DFT results

According to DFT-r2SCAN, monoclinic NaSr₂IrO₆ (space group P2₁/c) has a separation of the two highest valence bands in the VBM spin channel of 0.00 eV.

At the evGW0@PBEsol level, tetragonal BeCd₃Se₄ (space group I4̄2m) shows a calculated electronic band gap of 1.90 eV.

According to DFT-r2SCAN, tetragonal MgIr₂Si₂ (space group I4/mmm) has a formation enthalpy of -0.66 eV atom⁻¹.

According to DFT-r2SCAN, the (010) facet of orthorhombic Ni₄Sn₃Sb (space group Pmm2) (top layer a half layer of Ni, then 2 Sn) has a workfunction of 3.97 eV.

According to HSE06 with spin–orbit coupling, tetragonal SrZnAsF (space group P4/nmm) has an intrinsic σ/τ at 900 K of 0.0013 ×10¹⁸ per Ω m s.

At the DFT-r2SCAN level, hexagonal SrScSi₄N₇ (space group P6₃mc) shows an atomic volume of 11.1 Å³ per atom.

According to DFT-r2SCAN, monoclinic Sr₃ZnRu₂O₉ (space group P2₁/c) has an atomic volume of 12.2 Å³ per atom.

At the PET-OMat-S (machine-learned potential) level, tetragonal CaRh₂GaSi (space group I4mm) shows an elastic modulus C44 of 49.71 GPa, a Poisson's ratio (Hill) of 0.281, a longitudinal wave velocity of the polycrystalline aggregate of 5.103 km s⁻¹, a S-wave velocity of the polycrystalline material of 2.819 km s⁻¹ and a Debye temperature from elastic constants of 358.1 K.

According to r2SCAN+rVV10 with HSE06 band edges, Ba₃P₄ (110) [Fdd2] covered by zinc oxide (0001)A [P6₃mc] has a valence band offset ΔE_v (positive if lower in Ba₃P₄) of -1.99 eV and a conduction band offset ΔE_c (positive if lower in Ba₃P₄) of -0.54 eV.

According to r2SCAN with HSE06 band edges, a B vacancy defect in trigonal Ba₂(BO₃)Br (space group P3̄m1) (in the growth that favours it most) has a ΔE_f(q = +2) with the Fermi energy at the VBM of 0.25 eV, a ΔE_f(q = +1) with the Fermi energy at the VBM of 0.86 eV, a ΔE_f(q = 0) with the Fermi energy at the VBM of 3.07 eV, a ΔE_f(q = -1) with the Fermi energy at the VBM of 5.30 eV, a ΔE_f(q = -2) with the Fermi energy at the VBM of 8.43 eV and a ΔE_f(q = -3) with the Fermi energy at the VBM of 11.66 eV.

At the DFT-r2SCAN level, trigonal ordered W₀.₅Mo₀.₅O₃ (space group P3m1) (P3m1 order with 67% unlike pairs) shows a harmonic mean of the directional hole effective masses of 1.934 m₀ and an energy relative to the ordered R3m structure of -0.350 meV/atom.

At the DFT-r2SCAN level, Zr5Ru6Ga (space group Immm) shows a principal component of the electric field gradient at the gallium site of 0.43 ×10²¹ V/m², an EFG asymmetry (Ga) of 0.68, a magnitude of C_Q(Ga) of 1.77 MHz and a highest NQR transition frequency for Ga of 0.948 MHz.

According to r2SCAN+rVV10, amorphous Li35Al34Si31 oxide (remark: a learned potential made the glass) has a ρ of 2.560 g/cm³, a Young's modulus (Y) of 91.162 GPa, an average cation CN of 4.080, an average distance between bonded atoms of 1.820 Å and an energy of formation from the elements of -2.945 eV atom⁻¹.

At the HSE06+D3 level, cubic CdPo (space group F4̄3m) shows a net magnetization of 0.00 μ_B/atom.

According to DFT-HSE06, Zn5S2SeTe2 (space group R3m) has an a of 4.084 Å, a cell length c of 50.06 Å, a mass density of 4.997 g/cm³, a mean nearest-neighbour distance of 2.454 Å, a minimum first-shell distance around Te of 2.580 Å and a longest Te–neighbour distance in the first coordination sphere of 2.657 Å.

According to r2SCAN+D4, orthorhombic GeS (space group Pnma) has a κ_L along a at room temperature (BTE, r2SCAN) of 1.83 W/m·K, a phonon thermal conductivity along b at room temperature from r²SCAN Boltzmann transport calculations of 10.83 W/m·K, a c-axis κ_lat at room temperature from first-principles Boltzmann transport (r²SCAN) of 4.26 W/m·K, a relative weight of four-phonon processes in the scattering of heat-conducting phonons at room temperature (r2SCAN Boltzmann transport) of 11.0 %, a Λ at κ_cum/κ_L = 0.5 (r2SCAN phonon BTE, 300 K) of 23.6 nm and a r2SCAN-BTE orientationally averaged lattice thermal conductivity at room temperature in the isotopically pure limit of 5.94 W/m·K. When GeS (Pnma) is measured, the thermal conductivity is 2 W/(m K) (single crystal, 298 K, approximate).

At the r2SCAN+rVV10 level, monoclinic K₂Ce₂InS₆ (space group C2/m) shows a degree of spin polarization of the current of 100 %.

According to DFT-r2SCAN, hexagonal ScInS₂ (space group P6₃/mmc) has a VB1–VB2 splitting of 1.25 eV.

According to r2SCAN+U, monoclinic CsTl₂UBr₆ (space group P2₁/c) has a Bader partial charge averaged over Cs sites of 0.87 e, a Bader partial charge averaged over Tl sites of 0.71 e, a Bader partial charge averaged over U sites of 2.02 e and a Bader partial charge averaged over Br sites of -0.72 e.

At the vdW-DF2 level, monoclinic Mo₂Re₂S₅TeSe₂ (space group Pm) (remark: doubtful: it includes the strain energy of another functional's geometry) shows a formation enthalpy of -0.37 eV atom⁻¹.

At the DFT-HSE06 level, ZrTiSSe3 (space group Pm) (+1.5% uniaxial strain along [001], other dimensions held) shows a calculated electronic band gap of 0.54 eV.

At the DFT-r2SCAN level, the (010) facet of monoclinic MoNiB₂ (space group P2₁/m) (12.1 Å film) shows a mean nearest-neighbour distance of 1.958 Å, a slab thickness between the outermost nuclei of 10.79 Å and a closest atom–atom distance of 1.700 Å.

At the r2SCAN+rVV10 with HSE06 band edges level, a Ta vacancy defect in orthorhombic Rb₂CuTaSe₄ (space group Fddd) (remark: further charges may be stable) shows a (2−/3−) level relative to the valence band maximum of 2.82 eV and a (2−/3−) level's depth below the conduction band minimum of 0.09 eV.

At the r2SCAN+U level, triclinic V₂O₃ (space group P1̄) shows an atomic volume of 10.4 Å³ per atom. Measurements on V2O3 (R-3c) find a volume of 9.86 Å³/atom (diffraction).

According to DFT-HSE06, a pair made of substitutional P on the S site and substitutional Ta on the Mo site in 2H-MoS₂ has a pair binding energy (Fermi level in the middle of the gap, > 0 is attractive) of -0.77 eV and a pair binding energy (Fermi level at the conduction band minimum, > 0 is attractive) of -0.77 eV.

At the PET-OMat-S (machine-learned potential) level, rhombohedral Sc₂Se₃ (space group R3̄) shows an elastic modulus C44 of 29.91 GPa, a Poisson's ratio (Hill) of 0.240, a longitudinal wave velocity of the polycrystalline aggregate of 4.491 km s⁻¹, a S-wave velocity of the polycrystalline material of 2.626 km s⁻¹ and a Debye temperature from elastic constants of 296.4 K.

At the DFT-r2SCAN level, hexagonal Mg₃N₂ (space group P6₃/mmc) shows an a of 3.454 Å, a cell length c of 12.06 Å, a mass density of 2.689 g/cm³, a mean nearest-neighbour distance of 2.064 Å, a minimum first-shell distance around N of 1.994 Å and a longest N–neighbour distance in the first coordination sphere of 2.212 Å. Measurements on Mg3N2 (Ia-3) find a density of 2.71 g/cm³ (specific gravity).

At the r2SCAN-L level, Fr2RhF5 (space group P4/mmm) shows a net magnetization of 0.00 μ_B/atom.

At the DFT-r2SCAN level, Sc2IrAu (space group P4/mmm) shows an electron occupation of the 3d subshell per scandium atom of 1.9, a centroid of the occupied Sc 3d PDOS (E_F = 0) of -2.87 eV, an electron occupation of the 5d subshell per iridium atom of 8.1, a centroid of the occupied Ir 5d PDOS (E_F = 0) of -3.20 eV, an electron occupation of the 5d subshell per gold atom of 9.6 and a centroid of the occupied Au 5d PDOS (E_F = 0) of -5.30 eV.

At the DFT-r2SCAN level, the (201) facet of tetragonal NiAlSi (space group P4/nmm) (no spin) shows a specific surface energy of 1.67 J m⁻².

According to DFT-r2SCAN, tetragonal ScMgPt₅Si₂ (space group P4/mmm) has a ħω_p (intraband, unscreened) of 3.45 eV, a smallest eigenvalue of the unscreened plasma frequency tensor of 3.30 eV, an energy of the lowest-lying plasmon of 17.42 eV, a −Re(ε)/Im(ε) at a wavelength of 633 nm of 0.52, a total solar absorptance of an opaque surface of 37 % and a T_vis of a 10 nm film of 22 %.

According to HSE06+D3, monoclinic C₄O₂Te₄ (space group P2₁/c) has an electron band mass of 1.81 m₀.